La6RhP2S3 [C2/m] was studied in r²SCAN+rVV10, where its C11 equals 164 GPa, its C12 equals 36.9 GPa, its C13 equals 44.2 GPa, its C22 equals 131 GPa, its C23 equals 67.3 GPa and its C33 equals 126 GPa.
tetragonal HfNb₂Au [P4mm] was studied in DFT-r2SCAN, where its Drude plasma energy ħΩ_p equals 4.59 eV, its RMS Fermi velocity equals 4.30 ×10⁵ m/s, its ρ0 × λ equals 10.6 ×10⁻¹⁶ Ω m², its lowest Drude plasma frequency equals 4.29 eV, its ωp,max equals 4.73 eV and its ρλ along the most favorable axis equals 10.0 ×10⁻¹⁶ Ω m².
Within DFT-r2SCAN, hexagonal CaAuIn [P6₃/mmc] is found to have a volume of 23.7 Å3/atom. Measurements on CaAuIn (Pnma) find a volume of 23.72 Å³/atom (diffraction).
tetragonal LaZn₃Al [I4mm] was studied in r²SCAN+D3(BJ), where its electronic DOS in a window of about ±0.2 eV centered on the Fermi energy equals 0.396 states/eV per atom.
Within DFT-r2SCAN, rhombohedral Sr₃Rh₂P [R3̄c] is found to have an absorptive part of the interband relative permittivity at 3 eV of 11 and an absorptive part of the interband relative permittivity at 5 eV of 5.1.
orthorhombic Mo₂CoAs₃ [Pnma] was studied in DFT-r2SCAN, where its maximum local moment m_max equals 0.98 Bohr magnetons, its spontaneous magnetization equals 0.00 T, its magnitude of the spin polarization at the Fermi level equals 0.00 % and its energy of the lowest non-ferromagnetic order relative to the ferromagnetic state equals -13 meV per magnetic atom.
Within DFT (LDA), cubic Tl₃OI [Pm3̄m] is found to have an enthalpy of formation of -0.51 eV/atom.
Within r²SCAN+U, monoclinic Ca₂NiPtO₆ [C2/m] is found to have a shear modulus of 36.7 GPa, a Young's modulus of 101 GPa, a Poisson's ratio σ of 0.38, a crystallographic density Dx of 6.24 g/cm^3, a bulk modulus of 138 GPa and an AU of 1.7.
tetragonal ScRhCu₂ [I4/mmm] was studied in DFT-r2SCAN, where its absorptive part of the interband relative permittivity at 0.5 eV equals 28, its absorptive part of the interband relative permittivity at 0.75 eV equals 24, its absorptive part of the interband relative permittivity at 1 eV equals 22, its absorptive part of the interband relative permittivity at 1.25 eV equals 22, its absorptive part of the interband relative permittivity at 1.5 eV equals 24 and its absorptive part of the interband relative permittivity at 2 eV equals 22.
La8Ir2Pt3 [C2/m] was studied in DFT-r2SCAN, where its bulk modulus B equals 34 GPa.
orthorhombic CsIrPoO₆ [Imma] was studied in DFT-HSE06, where its largest unsigned sphere-projected magnetic moment among iridium sites equals 0.82 Bohr magnetons.
Within DFT-r2SCAN, Zr4AgZn3 [P4/mmm] is found to have an absorptive part of the interband relative permittivity at 3 eV of 14 and an absorptive part of the interband relative permittivity at 5 eV of 7.0.
tetragonal SrPd₂GeSi [P4/nmm] was studied in DFT-r2SCAN, where its absorption cross section per unit volume of a small sphere in water from 400 to 700 nm equals 39 μm²/μm³ and its absorption cross section per unit volume of a small sphere in water from 700 to 1350 nm equals 3.7 μm²/μm³.
Within DFT-r2SCAN, the (001) surface of Ti2NiP5 [Pnma] (ending in P over P and Ti) is found to have a half the trace of the surface stress tensor (tensile positive) of 3.9 N/m.
Within DFT-r2SCAN, Fe4ZnAl5 [Pmmm] is found to have a magnetization M of 0.00 μ_B/atom.
Within TM, tetragonal Rb₃MnO₄ [I4̄2m] (in the K₃MnO₄ lattice) is found to have a computed band gap Eg of 1.64 eV.
Within DFT-r2SCAN, rhombohedral Zr₂BiAs [R3̄m] is found to have a Zr 4d electron count per atom (filled states) of 3.1, a centre of gravity of the occupied Zr 4d states with respect to the Fermi energy of -2.62 eV, a Bi 6s electron count per atom (filled states) of 1.6, a centre of gravity of the occupied Bi 6s states with respect to the Fermi energy of -11.26 eV, a Bi 6p electron count per atom (filled states) of 3.7 and a centre of gravity of the occupied Bi 6p states with respect to the Fermi energy of -2.81 eV.
monoclinic K₂Co₃V₂O₈(OH)₂ [C2/m] was studied in r²SCAN+U, where its C44 equals 37.1 GPa, its C55 equals 22.8 GPa, its C66 equals 24.2 GPa, its C15 equals -3.4 GPa, its C25 equals -10.4 GPa and its C35 equals -12.1 GPa.
rhombohedral SrNiSn₂ [R3̄m] was studied in DFT-r2SCAN, where its computed electronic band gap Eg with SOC included equals 0.00 eV.
Within DFT-r2SCAN, orthorhombic (O₂)Zn₂F₅ [Cmmm] is found to have a C44 of 22.4 GPa, a C55 of 25.2 GPa and a C66 of 19.7 GPa.
tetragonal ZrPdAu [I4mm] was studied in DFT-r2SCAN, where its Bader volume averaged over Zr sites equals 13.0 Å³, its Bader volume averaged over Pd sites equals 19.1 Å³ and its Bader volume averaged over Au sites equals 21.6 Å³.
A substitutional Gd impurity at the Ti site in columbite titanium dioxide (1 out of 8) was studied in SevenNet-l3i5 (machine-learned potential), where its energy of substitution equals 1.11 eV.
Within DFT-PBEsol, tetragonal In₂S₂Se [I4₁md] is found to have a lowest zone-center optical phonon frequency (negative if imaginary) of 34.93 cm⁻¹, a direction-averaged optical dielectric constant of 5.214, a mean κ_lat (T = 300 K) of 1.086 W m-1 K-1, a lattice thermal conductivity perpendicular to the c axis at 300 K of 1.151 W m-1 K-1, a lattice thermal conductivity κL along c at 300 K of 0.957 W m-1 K-1 and a direction-averaged lattice contribution to the thermal conductivity at 300 K with every element isotopically pure of 1.089 W m-1 K-1.
Within r²SCAN+U, triclinic MgMn₄Si₈O₂₂ [P1] is found to have an n-type DOS effective mass of 11 m0, a conduction-band effective DOS at 300 K of 8.8e+20 cm^-3, a splitting between the lowest CB and the next like-spin CB of 0.03 eV, a hole effective mass mp* of 9.4 m0, an effective hole mass for density of states calculations of 9.8 m0 and a 300 K effective density of valence-band states NV of 7.7e+20 cm^-3.